C13H21Cl2Ir (P-1) / HSE06 / theoretical direct gap E_g^dir: 3.84 eV / theoretical SOC-corrected band gap: 3.68 eV / theoretical lowest direct energy gap with spin–orbit effects: 3.69 eV
TiRuO4 (I41md) / r²SCANh / theoretical direct gap E_g^dir: 1.40 eV / calculated density: 5.64 g cm⁻³ / E_hull (compound itself excluded from the hull): 36 meV/atom
C12H13BF2O4 (P-1) / HSE06 / theoretical direct gap E_g^dir: 3.52 eV / theoretical SOC-corrected band gap: 3.49 eV
Cs2PdBr2F2 (Pmm2) / HSE06 / theoretical direct gap E_g^dir: 3.08 eV / theoretical SOC-corrected band gap: 2.91 eV
CsBaVS4 (Pnma) / HSE06 / theoretical direct gap E_g^dir: 2.41 eV / theoretical SOC-corrected band gap: 2.41 eV
Sr3CoRhO6 (C2/c) / HSE06 / theoretical direct gap E_g^dir: 1.77 eV
Rb2NpF8 (I4/mmm) / HSE06 / theoretical direct gap E_g^dir: 3.27 eV
AgAu2F8 (C2) / HSE06 / theoretical direct gap E_g^dir: 1.44 eV
AuSbF6 (P-1) / HSE06 / theoretical direct gap E_g^dir: 3.11 eV / theoretical SOC-corrected band gap: 2.72 eV / theoretical lowest direct energy gap with spin–orbit effects: 2.87 eV
Cs2LiCuH4 (Fddd) / HSE06 / theoretical direct gap E_g^dir: 3.06 eV / theoretical SOC-corrected band gap: 3.05 eV
BeAl6O10 (P21/c) / HSEsol / theoretical direct gap E_g^dir: 7.54 eV
Gd3Ga5O12 (Ia-3d), r²SCAN-relaxed geometry / r²SCANh / theoretical direct gap E_g^dir: 4.95 eV; vs measured: band gap 5.7 eV (garnet, 298 K)
ScAlSe3 (C2/m) / r2SCAN / theoretical direct gap E_g^dir: 1.42 eV
LaRhO3 (Pnma) / HSE06 / theoretical direct gap E_g^dir: 2.15 eV / calculated density: 7.79 g cm⁻³ / E_hull (compound itself excluded from the hull): -98 meV/atom; vs measured: band gap 1.35 eV, density 7.866 g/cm³ (perovskite, from unit-cell volume)
C22H24O4S2 (P-1) / HSE06 / theoretical direct gap E_g^dir: 3.40 eV / theoretical SOC-corrected band gap: 3.29 eV
YBiV2O8 (I-4m2) / HSE06 / theoretical direct gap E_g^dir: 4.39 eV / theoretical SOC-corrected band gap: 3.90 eV / theoretical lowest direct energy gap with spin–orbit effects: 4.02 eV; vs measured: Bi0.5Y0.5VO4 (alloy, I41/amd): band gap 2.7 eV (diffuse reflectance onset)
Ca6ZrSe8 (Fm-3m) / GW (G0W0@r²SCAN) / theoretical direct gap E_g^dir: 3.25 eV / spectral weight of the quasiparticle peak at the VBM: 0.78 / quasiparticle renormalization factor Z at the CBM: 0.78 / theoretical SOC-corrected band gap: 3.10 eV / theoretical lowest direct energy gap with spin–orbit effects: 3.10 eV
PbTeF6 (P21/c) / HSE06 / theoretical direct gap E_g^dir: 6.08 eV / theoretical SOC-corrected band gap: 5.57 eV / theoretical lowest direct energy gap with spin–orbit effects: 5.58 eV
Cu2GaBS4 (I-4) / HSE06 / theoretical direct gap E_g^dir: 3.08 eV
K2Ca2BiP (P4mm) / HSE06 / theoretical direct gap E_g^dir: 1.73 eV / theoretical SOC-corrected band gap: 1.26 eV / theoretical lowest direct energy gap with spin–orbit effects: 1.26 eV
Cs2Ag2TiS4 (P42/mcm) / r²SCAN+rVV10 / theoretical direct gap E_g^dir: 2.08 eV
KLiCrO4 (Pna21) / HSE06 / theoretical direct gap E_g^dir: 4.29 eV / theoretical SOC-corrected band gap: 4.29 eV
Ga4HCl6 (Pmn21) / HSE06 / theoretical direct gap E_g^dir: 4.36 eV / theoretical SOC-corrected band gap: 4.25 eV
In2Ga3AlAs6 (P1) / HSE06 / theoretical direct gap E_g^dir: 1.24 eV / theoretical SOC-corrected band gap: 1.13 eV
CdZn4Te5 (R3m) / HSE06 / theoretical direct gap E_g^dir: 1.90 eV / theoretical SOC-corrected band gap: 1.59 eV
Bi2RuO6 (C2/m) / HSE06 / theoretical direct gap E_g^dir: 1.38 eV
BaTaNbS6 (P3) / HSE06 / theoretical direct gap E_g^dir: 2.01 eV / theoretical SOC-corrected band gap: 1.73 eV / theoretical lowest direct energy gap with spin–orbit effects: 1.94 eV
Ir2SbAsS2 (R3) / HSE06 / theoretical direct gap E_g^dir: 2.45 eV / theoretical SOC-corrected band gap: 2.15 eV
Eu3(BO3)2 (C2/c) / HSE06 / theoretical direct gap E_g^dir: 2.36 eV
Y3InO6 (Cmc21) / r2SCAN / theoretical direct gap E_g^dir: 3.15 eV; vs measured: Y1.5In0.5O3 (alloy, Ia-3): band gap 4.7 eV (film, UV-vis transmission)
calcite-type GaBO3, r²SCAN-relaxed geometry / G0W0@PBE / theoretical direct gap E_g^dir: 6.83 eV
huntite-type GdFe3(BO3)4 / HSE06 / theoretical direct gap E_g^dir: 3.76 eV